With PBEsol on HSE06 bands with spin–orbit coupling, we obtain for InAlO3 (R3m, rhombohedral) (-1.2% biaxial strain in the (0001) plane) an electron mobility (directional average, 300 K) of 329.5 cm2/V·s, a mean mobility of electrons parallel to the strained plane at room temperature of 338.7 cm2/V·s and an electron mobility μ_⊥ (perpendicular to the strained plane, T = 300 K) of 311.2 cm2/V·s.
In the lab, AlN (P63mc) shows an electron mobility of 426 cm²/(V s), a hole mobility of 14 cm²/(V s) (wurtzite, 300 K, intrinsic) and a hole mobility of 14 cm²/(V s) (298 K). Calculations on wurtzite aluminium nitride (P6_3mc, hexagonal) with PBEsol on HSE06 bands with spin–orbit coupling yield an electron mobility (directional average, 300 K) of 800.9 cm2/V·s, an ab-plane electron mobility μ_e at room temperature of 924.9 cm2/V·s, a μ_e along c at room temperature of 552.9 cm2/V·s, a μ_h (300 K, directional average) of 68.51 cm2/V·s, a 300 K ab-plane hole mobility μ_h of 26.13 cm2/V·s and a hole mobility along the c axis at room temperature of 153.3 cm2/V·s.
Experimentally, InN (wurtzite, P63mc) has an electron mobility of 3200 cm²/(V s) (298 K, low doping). Experimentally, unstrained InN (wurtzite, P63mc) has a hole mobility of 30 cm²/(V s) (300 K). Calculations on wurtzite indium mononitride (P6_3mc, hexagonal) (+4.5% biaxial strain in the (0001) plane) with PBEsol on HSE06 bands with spin–orbit coupling yield an electron mobility (directional average, 300 K) of 5235 cm2/V·s, a mean mobility of electrons parallel to the strained plane at room temperature of 5776 cm2/V·s, an electron mobility μ_⊥ (perpendicular to the strained plane, T = 300 K) of 4153 cm2/V·s, a μ_h (300 K, directional average) of 83.57 cm2/V·s, a hole mobility at room temperature averaged over directions in the strained plane of 47.01 cm2/V·s and a mobility of holes along the normal to the strained plane at room temperature of 156.7 cm2/V·s.
In experiments on BN (F-43m), the electron mobility is 200 cm²/(V s) (cubic, 300 K) and the hole mobility is 500 cm²/(V s) (cubic, 300 K, p-type, acceptor concentration 5e18 cm-3). Calculations on BN (F-43m) with PBEsol on HSE06 bands with spin–orbit coupling yield an electron mobility (directional average, 300 K) of 1050 cm2/V·s and a μ_h (300 K, directional average) of 321.4 cm2/V·s.
Calculations on Ga2AlN3 (P3m1) (+2% biaxial strain in the (0001) plane) with PBEsol on HSE06 bands with spin–orbit coupling yield an electron mobility (directional average, 300 K) of 1476 cm2/V·s, a mean mobility of electrons parallel to the strained plane at room temperature of 1565 cm2/V·s, an electron mobility μ_⊥ (perpendicular to the strained plane, T = 300 K) of 1300 cm2/V·s, a μ_h (300 K, directional average) of 80.88 cm2/V·s, a hole mobility at room temperature averaged over directions in the strained plane of 36.85 cm2/V·s and a mobility of holes along the normal to the strained plane at room temperature of 168.9 cm2/V·s.
Calculations on ordered Sc0.5In0.5N (P-4m2, tetragonal) (-0.5% biaxial strain in the (001) plane) with PBEsol on HSE06 bands with spin–orbit coupling yield an electron mobility (directional average, 300 K) of 580.4 cm2/V·s, a mean mobility of electrons parallel to the strained plane at room temperature of 626.2 cm2/V·s, an electron mobility μ_⊥ (perpendicular to the strained plane, T = 300 K) of 488.7 cm2/V·s, a μ_h (300 K, directional average) of 43.18 cm2/V·s, a hole mobility at room temperature averaged over directions in the strained plane of 39.21 cm2/V·s and a mobility of holes along the normal to the strained plane at room temperature of 51.12 cm2/V·s.
With PBEsol on HSE06 bands with spin–orbit coupling, we obtain for LiScS2 (R-3m, rhombohedral) (+2.25% uniaxial strain along [1-100]) an electron mobility (directional average, 300 K) of 65.48 cm2/V·s, an electron mobility parallel to the applied stress at room temperature of 58.86 cm2/V·s, a mean transverse electron mobility (⊥ to the loading axis, 300 K) of 68.80 cm2/V·s, a μ_h (300 K, directional average) of 27.93 cm2/V·s, a longitudinal hole mobility μ_h (along the stress, T = 300 K) of 15.74 cm2/V·s and a μ_p (⊥ stress, avg., 300 K) of 34.03 cm2/V·s.
In experiments on unstrained AlP (F-43m), the electron mobility is 80 cm²/(V s) (295 K, Hall mobility). With PBEsol on HSE06 bands with spin–orbit coupling, we obtain for zinc blende aluminum monophosphide (F-43m, cubic) (-2% biaxial strain in the (001) plane) an electron mobility (directional average, 300 K) of 606.3 cm2/V·s, a mean mobility of electrons parallel to the strained plane at room temperature of 529.6 cm2/V·s, an electron mobility μ_⊥ (perpendicular to the strained plane, T = 300 K) of 759.7 cm2/V·s, a μ_h (300 K, directional average) of 161.1 cm2/V·s, a hole mobility at room temperature averaged over directions in the strained plane of 169.9 cm2/V·s and a mobility of holes along the normal to the strained plane at room temperature of 143.3 cm2/V·s.
Calculations on rutile germanium oxide (P4_2/mnm, tetragonal) (+1.5% biaxial strain in the (001) plane) with PBEsol on HSE06 bands with spin–orbit coupling yield an electron mobility (directional average, 300 K) of 348.4 cm2/V·s, a mean mobility of electrons parallel to the strained plane at room temperature of 309.8 cm2/V·s and an electron mobility μ_⊥ (perpendicular to the strained plane, T = 300 K) of 425.8 cm2/V·s.
With PBEsol on HSE06 bands with spin–orbit coupling, we obtain for ordered In0.5Ga0.5N (R-3m, rhombohedral) (+3% uniaxial strain along [0001]) (remark: doubtful) an electron mobility (directional average, 300 K) of 512.6 cm2/V·s, an electron mobility parallel to the applied stress at room temperature of 545.0 cm2/V·s, a mean transverse electron mobility (⊥ to the loading axis, 300 K) of 496.4 cm2/V·s, a μ_h (300 K, directional average) of 60.64 cm2/V·s, a longitudinal hole mobility μ_h (along the stress, T = 300 K) of 27.76 cm2/V·s and a μ_p (⊥ stress, avg., 300 K) of 77.08 cm2/V·s.
Calculations on Cd2SSe (P-4m2) (-2.4% biaxial strain in the (001) plane) with PBEsol on HSE06 bands with spin–orbit coupling yield an electron mobility (directional average, 300 K) of 552.6 cm2/V·s, a mean mobility of electrons parallel to the strained plane at room temperature of 558.2 cm2/V·s, an electron mobility μ_⊥ (perpendicular to the strained plane, T = 300 K) of 541.3 cm2/V·s, a μ_h (300 K, directional average) of 58.64 cm2/V·s, a hole mobility at room temperature averaged over directions in the strained plane of 66.58 cm2/V·s and a mobility of holes along the normal to the strained plane at room temperature of 42.75 cm2/V·s.
With PBEsol on HSE06 bands with spin–orbit coupling, we obtain for rock salt strontium monosulfide (-1% uniaxial strain along [001]) an electron mobility (directional average, 300 K) of 56.80 cm2/V·s, an electron mobility parallel to the applied stress at room temperature of 54.21 cm2/V·s and a mean transverse electron mobility (⊥ to the loading axis, 300 K) of 58.09 cm2/V·s.
With PBEsol on HSE06 bands with spin–orbit coupling, we obtain for SrGaSiH (P3m1, trigonal) (+1.2% biaxial strain in the (0001) plane) an electron mobility (directional average, 300 K) of 246.6 cm2/V·s, a mean mobility of electrons parallel to the strained plane at room temperature of 323.2 cm2/V·s, an electron mobility μ_⊥ (perpendicular to the strained plane, T = 300 K) of 93.24 cm2/V·s, a μ_h (300 K, directional average) of 283.7 cm2/V·s, a hole mobility at room temperature averaged over directions in the strained plane of 311.3 cm2/V·s and a mobility of holes along the normal to the strained plane at room temperature of 228.5 cm2/V·s.
Calculations on MgGeN2 (magnesium germanium nitride) (R3m, rhombohedral) (+1.5% biaxial strain in the (0001) plane) with PBEsol on HSE06 bands with spin–orbit coupling yield an electron mobility (directional average, 300 K) of 794.3 cm2/V·s, a mean mobility of electrons parallel to the strained plane at room temperature of 869.3 cm2/V·s and an electron mobility μ_⊥ (perpendicular to the strained plane, T = 300 K) of 644.4 cm2/V·s.
Measurements on AlSb (F-43m) at ambient pressure find an electron mobility of 200 cm²/(V s) (295 K, Hall mobility). Measurements on AlSb (ZnS type, F-43m) at ambient pressure find a hole mobility of 420 cm²/(V s). Calculations on AlSb (aluminium antimonide) (F-43m, cubic) (at 1 GPa) with PBEsol on HSE06 bands with spin–orbit coupling yield an electron mobility (directional average, 300 K) of 352.7 cm2/V·s and a μ_h (300 K, directional average) of 485.3 cm2/V·s.
Calculations on Y2InN3 (P-3m1, trigonal) with PBEsol on HSE06 bands with spin–orbit coupling yield an electron mobility (directional average, 300 K) of 196.2 cm2/V·s, an ab-plane electron mobility μ_e at room temperature of 205.2 cm2/V·s and a μ_e along c at room temperature of 178.4 cm2/V·s.
Calculations on GaBP2 (R3m, rhombohedral) (+3.6% shear strain between [0001] and [1-100]) with PBEsol on HSE06 bands with spin–orbit coupling yield an electron mobility (directional average, 300 K) of 532.5 cm2/V·s and a μ_h (300 K, directional average) of 519.6 cm2/V·s.
With PBEsol on HSE06 bands with spin–orbit coupling, we obtain for In2AlN3 (P-3m1, trigonal) an electron mobility (directional average, 300 K) of 1335 cm2/V·s, an ab-plane electron mobility μ_e at room temperature of 1289 cm2/V·s, a μ_e along c at room temperature of 1426 cm2/V·s, a μ_h (300 K, directional average) of 71.45 cm2/V·s, a 300 K ab-plane hole mobility μ_h of 52.61 cm2/V·s and a hole mobility along the c axis at room temperature of 109.2 cm2/V·s.
With PBEsol on HSE06 bands with spin–orbit coupling, we obtain for rhombohedral tetraaluminium tricarbide (+1.6% uniaxial strain along [0001]) an electron mobility (directional average, 300 K) of 304.3 cm2/V·s, an electron mobility parallel to the applied stress at room temperature of 209.2 cm2/V·s, a mean transverse electron mobility (⊥ to the loading axis, 300 K) of 351.8 cm2/V·s, a μ_h (300 K, directional average) of 23.66 cm2/V·s, a longitudinal hole mobility μ_h (along the stress, T = 300 K) of 10.49 cm2/V·s and a μ_p (⊥ stress, avg., 300 K) of 30.24 cm2/V·s.
Calculations on Mg3ZnO4 (I4/mmm) with PBEsol on HSE06 bands with spin–orbit coupling yield an electron mobility (directional average, 300 K) of 248.4 cm2/V·s, an ab-plane electron mobility μ_e at room temperature of 255.9 cm2/V·s, a μ_e along c at room temperature of 233.5 cm2/V·s, a mean mobility of electrons parallel to the strained plane at room temperature of 255.9 cm2/V·s and an electron mobility μ_⊥ (perpendicular to the strained plane, T = 300 K) of 233.5 cm2/V·s.
With PBEsol on HSE06 bands with spin–orbit coupling, we obtain for AlBN2 (P3m1, trigonal) an electron mobility (directional average, 300 K) of 134.2 cm2/V·s, an ab-plane electron mobility μ_e at room temperature of 95.81 cm2/V·s, a μ_e along c at room temperature of 211.0 cm2/V·s, a mean mobility of electrons parallel to the strained plane at room temperature of 153.4 cm2/V·s and an electron mobility μ_⊥ (perpendicular to the strained plane, T = 300 K) of 95.81 cm2/V·s.
Measurements on AgInO2 (delafossite, R-3m) find an electron mobility of 1.4 cm²/(V s) (film, 3.3e+20 carriers per cm³, 298 K, Hall mobility, Sn-doped, degenerate n-type). Calculations on delafossite AgInO2 (R-3m) (+1.5% biaxial strain in the (0001) plane) with PBEsol on HSE06 bands with spin–orbit coupling yield an electron mobility (directional average, 300 K) of 315.9 cm2/V·s, a mean mobility of electrons parallel to the strained plane at room temperature of 291.1 cm2/V·s, an electron mobility μ_⊥ (perpendicular to the strained plane, T = 300 K) of 365.7 cm2/V·s, a μ_h (300 K, directional average) of 13.28 cm2/V·s, a hole mobility at room temperature averaged over directions in the strained plane of 14.87 cm2/V·s and a mobility of holes along the normal to the strained plane at room temperature of 10.11 cm2/V·s.
With PBEsol on HSE06 bands with spin–orbit coupling, we obtain for c-boron monoarsenide (+2.4% biaxial strain in the (001) plane) an electron mobility (directional average, 300 K) of 1925 cm2/V·s, a mean mobility of electrons parallel to the strained plane at room temperature of 2675 cm2/V·s, an electron mobility μ_⊥ (perpendicular to the strained plane, T = 300 K) of 426.0 cm2/V·s, a μ_h (300 K, directional average) of 9031 cm2/V·s, a hole mobility at room temperature averaged over directions in the strained plane of 9346 cm2/V·s and a mobility of holes along the normal to the strained plane at room temperature of 8401 cm2/V·s.
In experiments on unstrained Ge (Fd-3m), the electron mobility is 3900 cm²/(V s) (295 K). In experiments on unstrained Ge (cubic, Fd-3m), the hole mobility is 1900 cm²/(V s) (300 K). Calculations on diamond-cubic Ge (Fd-3m) (-1.5% biaxial strain in the (001) plane) with PBEsol on HSE06 bands with spin–orbit coupling yield an electron mobility (directional average, 300 K) of 3180 cm2/V·s, a mean mobility of electrons parallel to the strained plane at room temperature of 3141 cm2/V·s, an electron mobility μ_⊥ (perpendicular to the strained plane, T = 300 K) of 3259 cm2/V·s, a μ_h (300 K, directional average) of 11480 cm2/V·s and a hole mobility at room temperature averaged over directions in the strained plane of 14360 cm2/V·s.